Computed values

O5 W1 Zr1 (P-1, triclinic); r2SCAN+rVV10; volume: 12 Å³/atom
La1 Nb1 O6 Sr2 (P21/c, monoclinic); DFT-r2SCAN; density: 5.55 g/cm³; energy above competing phases: 16 meV/atom; cohesive energy: 6.39 eV/atom
Eu (P63/mmc, hexagonal); DFT-HSE06; transverse speed of sound in a polycrystal: 1.073 km/s; elastic Debye temperature: 95.98 K [measured: Eu (Im-3m): transverse speed of sound 1.237 km/s (293 K), Debye temperature 107 K]
Ac2 O3 (P-3m1, trigonal); DFT-r2SCAN; lowest optical phonon at the zone centre (negative if imaginary): 79.55 cm⁻¹
Cd2Sn2BiAs3 (C2); DFT-PBEsol; shear modulus (Hill average): 19.73 GPa; Young's modulus (Hill average): 51.96 GPa; Poisson's ratio (Hill average): 0.317; longitudinal speed of sound in a polycrystal: 3.444 km/s; transverse speed of sound in a polycrystal: 1.784 km/s; elastic Debye temperature: 191.3 K
Fe2 Ni1 (C2/m, monoclinic); DFT-r2SCAN; site moments (Ni): 0.90 μB
Au2 Cu1 La1 (I4/mmm, tetragonal); PET-OMat-S (machine-learned potential) (remark: without LO-TO splitting); highest zone-center phonon: 128 cm-1
Co1 Ga2 La1 Zn1 (P4/mmm, tetragonal); DFT-r2SCAN; plasma frequency: 1.45 eV; rms Fermi velocity: 3.11 ×10⁵ m/s; resistivity times mean free path: 83.7 ×10⁻¹⁶ Ω m²; lowest plasma frequency: 1.09 eV; highest plasma frequency: 1.60 eV; resistivity times mean free path along best axis: 67.3 ×10⁻¹⁶ Ω m²
Dy3 Np1 Rb3 S8 (R-3m, rhombohedral); r2SCAN+rVV10; volume: 29 Å³/atom
Ra3 S5 Ti1 (I4/mcm, tetragonal); r2SCAN+rVV10; hole mass (in the ab plane): 1.2 m_e; hole mass (along c): 0.88 m_e
L10 NbIr, -0.8% biaxial strain in the (110) plane; PET-OMAD-S (machine-learned potential); volume: 15 Å³/atom [measured: unstrained NbIr (P4/mmm): volume 15.65 Å³/atom (diffraction)]
Ba1 Bi2 O6 (P-31m, trigonal); r2SCANh; magnetic moment: 0.0 μB/atom
Cu1 Mg7 O8 (P4/mmm, tetragonal); DFT-r2SCAN (remark: has imaginary modes); most imaginary phonon frequency: -520 cm-1
Ba1 O6 P1 V1 (P21/c, monoclinic), at 300 K; DFT-r2SCAN; median free path (heat carriers): 19 nm; median speed (heat carriers): 2.4 km/s; median lifetime (heat carriers): 7.3 ps
ordered Ga0.75Al0.25P0.25Sb0.75 (Cm, monoclinic), -2% biaxial strain in the (010) plane; DFT-PBEsol; energy relative to the unstrained cell: 8.130 meV/atom; mean in-plane stress, positive in tension: -2.468 GPa
Au3 Zn1 (P-6m2, hexagonal); optB88-vdW; formation energy: -0.1 eV/atom